Computed values

r2SCAN-L predicts that PbZnSSe (space group P63mc) has an average electron effective mass of 0.33 mₑ.
r2SCAN+rVV10 predicts that tetragonal CuAl2(110) on a rhombohedral Ga2O3(0001) substrate has a shortest film–substrate distance of 1.87 Å and an interface dipole of 1.26 eV.
HSE06 predicts that 3C-SiC (r²SCAN-relaxed geometry) (remark: on the structure from r²SCAN) has a clamped-ion dielectric permittivity ε(∞) of 6.39. In the lab, it shows an electronic permittivity of 6.5 (3C).
r²SCAN gives AgMg3(CO3)4 (space group C2) (at 600 K) an intragrain lattice thermal conductivity along a for a grain size of 100 nm of 1.9 W/(m K), a κL ∥ b (within one 100 nm grain) of 1.8 W/(m K) and a lattice thermal conductivity along the c axis within a single 100 nm grain of 2.2 W/(m K).
r²SCAN gives the (10-11) surface of YAl3C3 (space group P63/mmc) (ending in half a plane of Y over AlC, from the bulk band edges) a surface EA of 3.5 eV.
PET-OMat-S+D3(BJ) (machine-learned potential) predicts that a 2D sheet of monoclinic ZrHf4S4Se6 (space group No. 8) (2 ML) has an energy of cleavage of 0.4 J m-2.
r2SCAN+rVV10 gives a VSe2 contact to MoSe2 monolayer an unrelaxed W_sep of 0.358 J m-2, an interface distance d of 3.23 Å, a contact work function of 5.22 eV and a VL shift on addition of the two-dimensional layer of -0.187 eV.
PBEsol gives trigonal Au2Pt3 (space group No. 164) ((11-20) in-plane biaxial strain of +1%) a minimum optical phonon frequency ω_min at the Γ point (imaginary modes negative) of 23.46 1/cm.
r²SCAN gives Ag3Zr2F14 (space group P-1) an energy separation to the next valence band of the same spin of 0.04 eV.
r2SCAN+D3(BJ) gives tetragonal ordered In0.2Al0.8Sb (space group No. 119) an atomic volume of 30 A^3/atom.
r2SCAN with HSE06 band edges predicts that Sn/GaSb(110) (remark: this method failed a lab check: a barrier's change between two contacts on one III–V crystal; this method failed a lab check: a barrier's change between two nitrides or other such compounds on Si or Ge) has an electron injection barrier of 0.40 eV and a hole injection barrier of 0.14 eV.
r²SCAN predicts that rhombohedral SnPd2Lu2Li2Si (space group No. 160) has an average electron effective mass of 0.41 mₑ.
r²SCAN predicts that Mg5SeS4 (space group I4/mmm) has an average electron effective mass of 0.36 mₑ.
r²SCAN predicts that orthorhombic V6Sr8O19 (space group No. 47) has an atomic volume of 12 A^3/atom.
r2SCAN+U predicts that triclinic TaMnMg2O6 (space group No. 1) has a dNN(Mn–O) of 1.90 Å, a dNN(Ta–O) of 1.91 Å and a dNN(Mg–O) of 2.00 Å.
r2SCAN+U gives orthorhombic Co2SeO3F2 (space group No. 62) a dω_max/dP of 3.6 cm-1/GPa, a Grueneisen coefficient of the highest-lying vibrational mode of 0.35, a lowest mode gamma of vibrations at 50 cm-1 or higher of 0.0 and a bulk modulus of 80 GPa.
dielectric-dependent PBE0 gives amorphous Be0.8Hf0.2O1.2 on GaN (remark: a learned potential made the glass) a theoretical Eg (insulator) of 7.415 eV.
PBEsol gives tetragonal NbGdO4 (space group No. 141) a ΔHf of -3.1 eV/atom.
LDA gives gray As (space group R-3m) an elastic stiffness c33 of 66.7 GPa, an elastic stiffness c44 of 56.8 GPa and an elastic stiffness c66 of 55.8 GPa. In the lab, it shows a C33 of 59.1 GPa (α-As), a C44 of 22.6 GPa (α-As) and a C66 of 50 GPa (single crystal, ultrasonic pulse echo).
r²SCAN predicts that rhombohedral Cu15Mg2Y2 (space group No. 166) has an imaginary dielectric function ε2 (interband only) at 3 eV of 7.8 and an imaginary dielectric function ε2 (interband only) at 5 eV of 5.3.
r2SCAN with HSE06 band edges gives a Zr_Lu center in scheelite-type VLuO4 (space group No. 88) (remark: further charges may be stable) an unpaired electron number in the q = +1 state of 0.00 and an unpaired electron number in the q = 0 state of 1.
r²SCAN gives tetragonal ZnNd2BaO5 (space group No. 140) a density ρ of 7.16 g/cm^3 and a formation energy ΔEcp relative to the most competing phases of -24 meV atom⁻¹.
r²SCAN gives orthorhombic Al6IrFe5 (space group No. 65) an elastic constant C44 of 100 GPa, an elastic constant C55 of 99.4 GPa and an elastic constant C66 of 120 GPa.
r²SCAN predicts that tetragonal Al3CuY4 (space group No. 123) has an ε′(633 nm) of 2.5 and an imaginary relative permittivity (2nk) at 633 nm of 23.
r2SCAN with spin–orbit coupling predicts that mobile electrons in orthorhombic ordered GeTe0.25Se0.75 (space group No. 31) (remark: The undoped crystal's own electrons and holes change the coefficient by 10 μV/K or more up to 10¹⁸ per cm³ at 600 K and up to 10¹⁹ at 900 K, and the second set's often at heavier doping and lower temperature too. Those values, of which some even have their sign reversed, hang on the gap, and on giving electrons and holes the same relaxation time. r2SCAN usually makes a gap too narrow. HSE06 gives these bands a gap of 0.81 eV) has a maximum power factor per unit relaxation time (PF/τ) at 300 K of 16 ×10¹⁰ W/(m K² s), a maximum power factor per unit relaxation time (PF/τ) at 600 K of 55 ×10¹⁰ W/(m K² s) and a maximum power factor per unit relaxation time (PF/τ) at 900 K of 100 ×10¹⁰ W/(m K² s).
r2SCAN+rVV10 predicts that monoclinic Pu2BiK3S6 (space group No. 12) has an average Bader volume per K atom of 20.9 Å³, an average Bader volume per Bi atom of 22.3 Å³, an average Bader volume per Pu atom of 20.8 Å³ and an average Bader volume per S atom of 32.5 Å³.
r²SCAN predicts that cubic PbPu3H (space group No. 221) has a theoretical E_gap with SO coupling of 0.00 eV.
HSE06 gives orthorhombic ordered HgS0.75Se0.25 (space group No. 25) a theoretical band-gap energy of 0.2 eV.
HSE06 predicts that monoclinic CdNaKO2 (space group No. 15) has a theoretical band-gap energy of 2.5 eV.
r2SCAN shifted to the HSE06 gap predicts that monoclinic UCe2Li3Se6 (space group No. 12) has a refractive index extrapolated to infinite wavelength of 2.71, a clamped-ion dielectric permittivity ε(∞) of 7.32, a refractive index at 589 nm of 2.43, a double refraction at long wavelengths of 0.415, a birefringence at a wavelength of 589 nm of 0.080 and a direct-transition absorption onset at α = 1 × 10⁴ cm⁻¹ of 1.03 eV.
r2SCAN with spin–orbit coupling predicts that free holes in rhombohedral PrRbS2 (space group No. 166) has a S (900 K, doping 1e+18 cm⁻³) of 773 uV/K, a S (900 K, doping 1e+19 cm⁻³) of 575 uV/K, a S (900 K, doping 1e+20 cm⁻³) of 381 uV/K and a S (900 K, doping 1e+21 cm⁻³) of 212 uV/K.
r²SCAN gives La3Sc (space group I4/mmm) a shear elastic modulus of 18.7 GPa, a Young's modulus E of 46.5 GPa, a Poisson's ratio of 0.24, a density ρ of 5.72 g/cm^3, a hydrostatic bulk modulus of 30.1 GPa and a universal anisotropy index A^U of 0.99.